Calculated properties

tetragonal Mn₄Pt₅Ga₂ [P4mm] (double counting: fixed, kelvin: 600) was studied in PBEsol+DMFT at 600 K with a fixed double counting, where its magnetic-ion contribution to the states at the poorer edge of the DMFT gap (0 if there is no gap or a wide band sets it) equals 0.0 %.
Within DFT-PBEsol, hexagonal WHfC₂ [P-6m2] is found to have an electrical resistivity at 300 K of 11.9 micro-ohm cm.
Experimentally, ZnV2O6 (C2/m) has a band gap of 2.09 eV (powder, diffuse reflectance). Within DFT-HSE06, brannerite-type ZnV₂O₆ [C2/m] is found to have a theoretical band gap of 3.82 eV.
fluorite-type PtGa₂ [Fm-3m] was studied in DFT-PBEsol (remark: doubtful), where its EPC constant λ equals 0.646.
Within DFT-PBE, hexagonal BaNi(10-11) surface [P6₃/mmc] (treated as non-magnetic) (remark: perhaps lowered by a distortion) is found to have a γ_surf of 0.59 J/m^2.
Within DFT-PBE, trigonal Cs₃MoF₆ [P-31c] is found to have a maximum on-site magnetic moment of 1.71 μB, a magnetic polarization J of 0.13 T and a min(E_non-FM) − E_FM of 0.0 meV per magnetic atom.
monoclinic Cs₂Nb₃O₅F₇ [C2/c] was studied in r2SCAN+rVV10, where its E_form equals -3.23 eV atom⁻¹.
cubic ReAl₄ [Im-3m] was studied in DFT-r2SCAN, where its E_form equals -0.12 eV atom⁻¹.
Within DFT-r2SCAN, tetragonal MgFe₃As₂ [P4mm] is found to have a maximum on-site magnetic moment of 3.10 μB, a magnetic polarization J of 0.00 T, an abs(P(E_F)) of 0.0 % and a min(E_non-FM) − E_FM of -11 meV per magnetic atom.
Within r2SCAN+U, Cu2CoO3 [Pmmn] is found to have a net magnetic moment μ of 0.00 Bohr magnetons per atom.
In the lab, Ag (P63/mmc) at ambient pressure shows a volume of 17.81 Å³/atom (diffraction). 2H-Ag (external pressure of 4.5 GPa) was studied in DFT (LDA), where its V/N equals 15.6 Å³/atom.
B-Ta₂O₅ [C2/c] was studied in r2SCAN+rVV10, where its net magnetic moment μ equals 0.00 Bohr magnetons per atom.
tetragonal LaCo₂B₂ [I4/mmm] (uniaxially strained by +3% along [001]) was studied in DFT-r2SCAN, where its bulk resistivity × MFP, c direction equals 12.31 10⁻¹⁶ Ω m², its strain energy per atom equals 5.830 meV atom⁻¹ and its tension-positive uniaxial stress equals 4.695 GPa.
Within r2SCAN+rVV10, InGaSe2 [R3m] is found to have a lowest zone-center optical phonon frequency (negative if imaginary) of 45.92 1/cm.
tetragonal Na₂Li [I4/mcm] was studied in DFT-PBEsol, where its bulk resistivity × MFP, c direction equals 12.77 10⁻¹⁶ Ω m².
KU2O6 [P4/nmm] was studied in r2SCAN+U (remark: the magnetic order is undecided), where its maximum on-site magnetic moment equals 0.90 μB, its magnetic polarization J equals 0.08 T and its min(E_non-FM) − E_FM equals 0.0 meV per magnetic atom.